Compound	Symmetry	System	observed	Method	Remark	Result
Pd<sub>3</sub>Zn<sub>2</sub>Al	Cmmm	-	-	r2SCAN meta-GGA	-	unscreened free-carrier plasma energy ħω_p 7.19 eV; lowest of the three principal unscreened plasma energies 6.86 eV; lowest-energy plasmon 15.96 eV; −ε<sub>1</sub>/ε<sub>2</sub> at 633 nm 1.9; opaque-surface solar absorptance α<sub>sol</sub> 25 %; luminous transmittance of a 10 nm thick film 55 %
GdSb (100)/ZrB<sub>2</sub> (10-11) stack	-	-	-	r2SCAN+rVV10	-	separation work 1.61 J m⁻²; smallest cross-interface atomic separation 2.39 Å; contact potential difference Φ(film) − Φ(substrate) -0.04 eV
ZnTe	F-43m	Cl on Te's site next to a vacancy of Te	-	HSE06 hybrid DFT	the host may rearrange around Cl_Te–v_Te(+1); v_Te can rearrange into a lower defect	association energy (energy cost of separating the pair) for E<sub>F</sub> at midgap 0.47 eV
MgZnCdSe<sub>3</sub>	P1	-	-	DFT (PBEsol)	-	lowest zone-centre optic mode frequency (negative when imaginary) 41.18 cm-1; direction-averaged optical dielectric constant 6.443; n<sub>avg</sub> (long-wavelength limit, mean over directions) 2.538
FeAs<sub>3</sub>	P2<sub>1</sub>/c	-	-	r2SCAN meta-GGA	-	incompressibility 96 GPa
non-crystalline Al<sub>25</sub>Si<sub>12.5</sub>O<sub>62.5</sub>	-	Na<sub>i</sub>, site average	-	r2SCAN meta-GGA	the same calculation in HSE06 failed its lab check; a learned potential made the glass	ε(+1/0) − E<sub>v</sub> 4.36 eV
NaLiNi(PO<sub>4</sub>)F	P2<sub>1</sub>/c	-	-	r2SCAN+U	-	√⟨u_a²⟩ of Na at 298 K 0.119 Å; RMS atomic displacement (Na, b axis, 298 K) 0.117 Å; u<sub>rms</sub>,∥c(Na, 298 K) 0.124 Å; √⟨u_a²⟩ of Li at 298 K 0.125 Å; RMS atomic displacement (Li, b axis, 298 K) 0.113 Å; u<sub>rms</sub>,∥c(Li, 298 K) 0.100 Å
EuRe<sub>2</sub>O<sub>8</sub>	P-3m1	-	-	r2SCAN+rVV10	-	EFG V<sub>zz</sub> (Eu) 10.2 ×10²¹ V/m²; EFG asymmetry (Eu) 0.00; Eu NQCC (absolute value) 222 MHz; highest-frequency Eu NQR line 66.7 MHz; EFG V<sub>zz</sub> (Re) 12.7 ×10²¹ V/m²; EFG asymmetry (Re) 0.00
Bi<sub>6</sub>GeSe<sub>10</sub>(0001) slab	R-3m	outermost layer Se, subsurface Bi, Se, Bi, Se, Se, Bi, Se and Ge, from the bulk band edges	-	r2SCAN+rVV10	-	VBM depth below vacuum 5.67 eV
B2 ScPd	-	-	volume = 17.69 Å³/atom (diffraction)	r2SCAN meta-GGA	-	volume 17.9 Å3/atom
ZnIn<sub>2</sub>Se<sub>3</sub>S	P1	-	-	r2SCAN+rVV10 shifted to the HSE06 gap	-	computed blueshift of the absorption onset from the bandgap 0.05 eV; direct absorption onset at α = 10 μm⁻¹ 3.16 eV; absorption coefficient at 589 nm from direct transitions 0.98 per μm; photovoltaic efficiency limit of a 0.5 μm film from direct optical transitions 19.7 %
Cs5Rb2Au5	C2/m	-	-	r2SCAN meta-GGA	-	PDOS(E<sub>F</sub>) of gold 5d orbitals per eV per atom of Au 0.007
CaIn<sub>2</sub>F<sub>8</sub>	C2/m	In<sub>Ca</sub>, at the defect's most favorable μ limit	-	r2SCAN with HSE06 band edges	-	formation energy (E<sub>F</sub> = E<sub>g</sub>/2) -1.74 eV
olivine Mn<sub>2</sub>GeS<sub>4</sub>(010) slab	-	outermost layer half a plane of Mn, subsurface S	-	r2SCAN meta-GGA	-	height of occupied surface states above the valence-band maximum (VBM) 0.17 eV; surface LUMO depth below the bulk conduction band minimum 0.26 eV; isotropic part of the surface stress tensor (positive for tension) -0.2 N/m
CrTe<sub>2</sub>	Pnnm	-	-	PBEsol+DMFT	not the ground state	largest long-lived d-shell local moment in the paramagnetic state 2.625 μ_B; largest unscreened (instantaneous) d-shell local moment 3.036 μ_B
Ga4P2AsSb	P3m1	-	-	r2SCAN meta-GGA	without LO-TO splitting	ω<sub>max</sub>(Γ) 367 cm-1
Sc3MgO	Pmmm	-	-	r2SCAN meta-GGA	-	electronic DOS at the Fermi energy 0.64 per eV per atom
Ga<sub>2</sub>Te<sub>2</sub>Se	Cm	-	-	vdW-DF2	-	formation energy per atom -0.28 eV/atom
β-CsBiS<sub>2</sub>	P2<sub>1</sub>/c	-	-	r2SCAN+rVV10	-	distance to the convex hull 30 meV per atom; energy of cohesion 3.27 eV/atom; calculated density 5.07 g cm⁻³; energy of formation including the spin-orbit interaction -0.839 eV/atom
YInO3	P63cm	Ta substituting for Y (site 2 of 2), 1 in 6	-	DFT (PBEsol)	-	ΔE<sub>sub</sub> 3.35 eV
Zr<sub>4</sub>PtCu	P4/mmm	-	-	r2SCAN meta-GGA	-	formation energy per atom -0.44 eV/atom
P-3m1 SiTe2(01-11) on Pmc21 AlGaN2(100) [wurtzite (11-20)]	-	-	-	r2SCAN+rVV10	-	smallest cross-interface atomic separation 1.76 Å; interface dipole 0.359 eV
ordered BeTe<sub>0.5</sub>S<sub>0.5</sub>	I-42d	-	-	HSE06+D3	-	computed E<sub>g</sub> 2.87 eV
SrHoInCl6	P-31c	-	-	r2SCAN+rVV10	-	ab-plane hole mass 1.1 mₑ; effective mass of holes in the c direction 0.98 mₑ
Ti<sub>3</sub>Nb<sub>5</sub>S<sub>12</sub>	P321	-	-	r2SCAN meta-GGA	the magnetic order is undecided	largest atomic magnetic moment 0.64 μ_B; magnetic polarization J 0.05 T; absolute spin polarisation at the Fermi level 59 %; min(E<sub>non</sub>-FM) − E<sub>FM</sub> 0.0 meV per magnetic atom
Y(CO<sub>3</sub>)F	P-62m	-	-	r2SCAN meta-GGA	-	electron density-of-states effective mass 4.1 mₑ; CB effective density of states at 300 K 2e+20 per cm³; energy distance from the lowest conduction band to the next 0.07 eV; hole effective mass m<sub>p</sub>* 2.5 mₑ; hole density-of-states effective mass 9.0 mₑ; effective valence band density of states (300 K) 6.8e+20 per cm³
CsGaBiH(11-20) slab	P3m1	film 13.6 angstroms in thickness	-	HISS	-	computed E<sub>g</sub>^dir 1.714 eV
TiTaPdCu	P4mm	-	-	r2SCAN meta-GGA	-	bulk resistivity times mean free path along the axis where the product is largest 20.9 ×10⁻¹⁶ Ω m²
InTiF<sub>4</sub>	Pnna	-	-	r2SCAN+U	-	largest atomic magnetic moment 0.70 μ_B; magnetic polarization J 0.00 T; min(E<sub>non</sub>-FM) − E<sub>FM</sub> -4 meV per magnetic atom
Ba<sub>2</sub>PtAuN	P4/mmm	-	-	r2SCAN+rVV10	-	nitrogen 2p occupation number per atom 4.3; centre of gravity of the occupied N 2p states with respect to the Fermi energy -4.57 eV
La<sub>3</sub>Al<sub>2</sub>Ge<sub>4</sub>	C2/m	-	-	r2SCAN meta-GGA	-	electronic DOS at the Fermi energy 0.45 per eV per atom
MgCd3Se4	P-43m	Li on Mg's site	-	r2SCAN+rVV10 with HSE06 band edges	further charges may be stable	unpaired-spin count for q = 0 1; unpaired-spin count for q = -1 0.00